Computed values

Within r2SCAN meta-GGA, Zr$_2$TiSn [No. 123] is found to have a mean atomic volume of 21 Å3/atom. In the lab, Ca3FeRhO6 (R-3c) shows a volume of 11.94 Å³/atom (diffraction). Within r2SCAN+U, Ca$_3$FeRhO$_6$ [No. 167] is found to have a mean atomic volume of 12 Å3/atom. PtPd$_2$Cd [No. 65] was studied in HSE12s, where its mean atomic volume equals 16 Å3/atom. Within DFT-LDA, Ba$_3$Mg$_2$As$_4$ [No. 12] is found to have a mean atomic volume of 28 Å3/atom. Within r2SCAN meta-GGA, BaYPt4 [F-43m] is found to have a mean atomic volume of 20 Å3/atom. Within PET-OMAD-S (machine-learned potential), WGe3O8 [Immm] is found to have a mean atomic volume of 10 Å3/atom. Within r2SCAN meta-GGA, In$_2$SnO$_5$ [No. 141] is found to have a mean atomic volume of 15 Å3/atom. Within r2SCAN+rVV10, LiAlGeTe$_4$ [No. 82] is found to have a mean atomic volume of 31 Å3/atom. ZrNbSb [I4/mmm] was studied in DFT (PBEsol), where its mean atomic volume equals 21 Å3/atom. GaAlSTeSe [No. 1] (P1 ordering, 36% unlike pairs) was studied in HSE06 hybrid DFT, where its mean atomic volume equals 27 Å3/atom. NbB4 [C2/m] was studied in DFT-LDA, where its mean atomic volume equals 9 Å3/atom. In the lab, SrO (Fm-3m) shows a volume of 14.99 Å³/atom (diffraction). Within r2SCAN+SOC, rock-salt SrO [Fm-3m] is found to have a mean atomic volume of 17 Å3/atom. CsCoOsP$_2$ [No. 119] was studied in r2SCAN meta-GGA, where its mean atomic volume equals 21 Å3/atom. ordered Rb$_{0.5}$K$_{0.5}$Cl [No. 166] was studied in WC, where its mean atomic volume equals 33 Å3/atom. Within DFT (PBEsol), WTi$_3$C$_4$ [No. 187] is found to have a mean atomic volume of 10 Å3/atom. Ca$_2$ZnO$_3$ [No. 36] was studied in r2SCAN meta-GGA, where its mean atomic volume equals 15 Å3/atom.